When MgRh2O4 (Fd-3m, Z = 8, diffraction) is measured, the conventional cell volume is 620.7 Å³.
When AlP3O9 (P21/c, Z = 4, 296 K, diffraction) is measured, the conventional cell volume is 726.8 Å³.
Researchers measured MnC6IN4O (Pnma, 52 atoms per cell, 300 K, diffraction) and found that its conventional cell volume is 969.2 Å³.
Researchers measured K2TiBr6 (K2PtCl6 type, Fm-3m, 36 atoms per cell, X-ray powder diffraction) and found that its conventional cell volume is 1128 Å³.
Researchers measured CaRu2P2 (I4/mmm, Z = 2, powder X-ray diffraction) and found that its conventional cell volume is 160.8 Å³.
When KCl (Fm-3m, 8 atoms per cell, diffraction) is measured, the conventional cell volume is 247.5 Å³.
Researchers measured ScC6O6 (R-3c, hexagonal axes, 312 atoms per cell, 296 K, diffraction) and found that its conventional cell volume is 4141 Å³.
Researchers measured C4H5 (P21/c, Z = 8, 160 K, diffraction) and found that its conventional cell volume is 661.1 Å³.
Researchers measured SmCrO3 (Pnma, Z = 4, powder, X-ray diffraction) and found that its conventional cell volume is 224.1 Å³.
When Tm5Rh4Ge10 (Sc5Co4Si10 type, P4/mbm, Z = 2) is measured, the conventional cell volume is 700.4 Å³.
Researchers measured GdAlSi (LaPtSi-type body-centred tetragonal, I41md, 12 atoms per cell, 300 K, synchrotron powder XRD) and found that its conventional cell volume is 245.6 Å³.
Researchers measured BaCu4S3 (Cmcm, Z = 4, diffraction) and found that its conventional cell volume is 583.6 Å³.